Calculated properties

- tetragonal Sr₄Cu₂WMoO₁₂ in P4/m, tetragonal: r²SCAN+U shortest Mo–O distance 1.91 Å, shortest W–O distance 1.92 Å, shortest Cu–O distance 1.97 Å, shortest Sr–O distance 2.63 Å
- K in Cmcm: r²SCAN ε′(633 nm) -3.4, optical dielectric constant (imaginary part, 633 nm) 0.28
- tetragonal FeGeSbO₆ in P4₂nm, tetragonal: r²SCAN+U number of 3d electrons per iron atom in filled states 5.6, occupied Fe 3d band center relative to the valence band maximum -5.77 eV, number of 4s electrons per germanium atom in filled states 0.6, occupied Ge 4s band center relative to the valence band maximum -8.19 eV, number of 4p electrons per germanium atom in filled states 0.9, occupied Ge 4p band center relative to the valence band maximum -5.09 eV
- I4/mmm CaO2(001) on Pnma Cd2GeAs4(001): r²SCAN+rVV10 work of separation 0.82 J m⁻², d_min (film–substrate) 1.70 Å, interface dipole -0.18 eV
- CrNbWO6 in P42nm: r²SCAN+U ΔE_f -2.47 eV per atom
- PuZrB4 in P6/mmm: r²SCAN ρλ product along the least favorable axis 20.1 ×10⁻¹⁶ Ω m²
- orthorhombic Hg₃CdS₄ in Pmn2₁, orthorhombic, sulfur-on-mercury antisite (SHg), site 4b at 0.25 0.33 0.5: HSE06 (remark: further charges may be stable) (+2/+1) level relative to the valence band maximum 0.25 eV, (+2/+1) level's depth below the conduction band minimum 0.64 eV, (+1/0) level relative to the valence band maximum 0.60 eV, (+1/0) level's depth below the conduction band minimum 0.29 eV
- hexagonal Zr₂BiSb in P6₃/mmc, hexagonal: r²SCAN+rVV10 number of 5s electrons per antimony atom in filled states 1.5, Sb 5s-band center vs. E_F (occupied states) -10.34 eV, number of 5p electrons per antimony atom in filled states 3.7, Sb 5p-band center vs. E_F (occupied states) -3.68 eV
- hexagonal MgCrB₄ in P6/mmm, hexagonal: r²SCAN closest B–B contact distance 1.74 Å, shortest Cr–B distance 2.33 Å, shortest Mg–B distance 2.50 Å
- monoclinic C₁₁H₁₆N₂O₄S in P2₁, monoclinic: r²SCAN+rVV10 electron DOS effective mass 13 m₀, CB effective density of states at room temperature 1.2e+21 cm⁻³, energy separation to the next conduction band 0.00 eV, hole mass 6.8 m₀, density of states effective mass of holes 6.3 m₀, effective density of states for holes at room temperature 4e+20 cm⁻³
- BaSO4 in Pnma: r²SCAN0 cell volume per atom 14.3 A^3/atom [lab value: volume = 14.45 Å³/atom (diffraction)]
- Pr2NpO6 in Pnnm: r²SCAN shifted to the HSE06 gap (remark: 4f levels left out) absorption threshold for vertical transitions at α = 1 μm⁻¹ 5.16 eV, theoretical absorption onset energy minus bandgap 1.08 eV, absorption threshold for vertical transitions at α = 10 μm⁻¹ 5.33 eV, α_dir(589 nm) 0.00 per μm, ideal solar conversion efficiency of a 0.5 micron thick PV cell without phonon-assisted absorption 0.0 %
- monoclinic Ca₂PbFeCl₈ in P2/m, monoclinic: r²SCAN+U+rVV10 spacing between the uppermost valence band and the next one of like spin 0.35 eV
- tetragonal LaMg₂GaGe in I4mm, tetragonal: r²SCAN ρλ product along the least favorable axis 28.6 ×10⁻¹⁶ Ω m², spin polarization P of the electric current 24 %
- orthorhombic MgCu₂Si in Cmcm, orthorhombic: r²SCAN 400–700 nm absorption cross section per volume of a sphere in water in the small-particle limit 20 μm²/μm³, 700–1350 nm absorption cross section per volume of a sphere in water in the small-particle limit 5.4 μm²/μm³
- tetragonal Nb₂Ni₉Ga in P4/mmm, tetragonal: r²SCAN shortest Nb–Ni distance 2.52 Å, shortest Ni–Ga distance 2.52 Å, closest Ni–Ni contact distance 2.52 Å
- tetragonal Zn₄Ga₄Al in I4/mmm, tetragonal: r²SCAN Zn 3d PDOS at E_F (states/eV/Zn atom) 0.011, Ga 4s PDOS at E_F (states/eV/Ga atom) 0.11, Ga 4p PDOS at E_F (states/eV/Ga atom) 0.30, Al 3p PDOS at E_F (states/eV/Al atom) 0.22
- Fe₀.₇₅Mn₀.₂₅Pd in P4/mmm, tetragonal, random alloy: r²SCAN mixing enthalpy 40.7 meV per atom, regular-solution coefficient of the mixing energy 0.434 eV per shared site, net spin magnetic moment per atom 1.88 Bohr magnetons per atom, calculated density 9.58 g/cm3, unit-cell volume increase over the Vegard value 0.7 %
- triclinic C₁₀H₈ClNO in P-1, triclinic: r²SCAN+rVV10 theoretical band-gap energy 3.18 eV
- monoclinic Hf₃N₄ in C2/m, monoclinic: r²SCAN energy above the ground-state hull 0.0 meV per atom, E_coh 7.34 eV per atom, calculated density 10.69 g/cm3, DFT+SOC formation energy -1.871 eV per atom [lab value: Hf3N4 (cubic (c-Hf3N4), I-43d): density = 13.06 g/cm³]
- NaAuCdS2 in P3m1: HSE06 theoretical band-gap energy 0.00 eV
- orthorhombic SrLaAuO₃ in Cmcm, orthorhombic: r²SCAN energy above the ground-state hull 95 meV per atom, E_coh 5.47 eV per atom, calculated density 6.84 g/cm3, DFT+SOC formation energy -2.520 eV per atom
- hexagonal Hf₁₀Ga₃Sb₃ in P-62m, hexagonal: r²SCAN electronic density of states N(E_F) with SO coupling 0.45 per eV per atom
- triclinic C₂₂H₁₂O₂ in P1, triclinic: HSE06+D3(BJ) theoretical band-gap energy 2.03 eV